Computed values

Calculations on Sr2MnCrO6 (P4/mmm) with r²SCAN+U yield a local magnetic moment on Mn of 2.47 μB and a local magnetic moment on Cr of -1.76 μB. With DFT (r2SCAN), we obtain for Mn2VGa (P4/mmm, #123) a local magnetic moment on Mn of 3.30 μB, a local magnetic moment on V of -2.12 μB and a local magnetic moment on Ga of -0.07 μB. When Mn2VGa (Fm-3m) is measured, the ordered moment is -1.28 μB (for Mn, 295 K, neutron diffraction at room temperature) and the ordered moment is 0.71 μB (for V, 295 K, neutron diffraction at room temperature). Calculations on Mn4Ni15Ga (P4/mmm) with DFT (r2SCAN) yield a local magnetic moment on Ga of -0.04 μB. With DFT (r2SCAN), we obtain for Ag5Bi2O6 (P-31m, #162) a local magnetic moment on O of 0.06 μB. Calculations on CsGaNpBr6 (P312) with r²SCAN+rVV10 yield a local magnetic moment on Np of 3.00 μB and a local magnetic moment on Br of -0.03 μB. Calculations on K6EuBr8 (Fm-3m, #225) with r²SCAN+rVV10 yield a local magnetic moment on Eu of 6.90 μB. Calculations on Zr6MnCu (I4/mmm) with DFT (r2SCAN) yield a local magnetic moment on Mn of 3.34 μB and a local magnetic moment on Cu of -0.05 μB. With DFT (r2SCAN), we obtain for SrAmO4 (Pbcm, #57) a local magnetic moment on Am of 2.88 μB. With r²SCAN+U, we obtain for Ba2NiRuO6 (Fm-3m) a local magnetic moment on Ni of 1.73 μB, a local magnetic moment on Ru of 1.10 μB and a local magnetic moment on O of 0.11 μB. With DFT (r2SCAN), we obtain for Mn6Co5Ga (Cmmm) a local magnetic moment on Ga of -0.16 μB. Calculations on MoNi4Pd (F-43m) with DFT (r2SCAN) yield a local magnetic moment on Ni of 0.31 μB. Calculations on Ni6PdPt (P4/mmm, #123) with DFT (r2SCAN) yield a local magnetic moment on Pd of 0.28 μB and a local magnetic moment on Pt of 0.38 μB.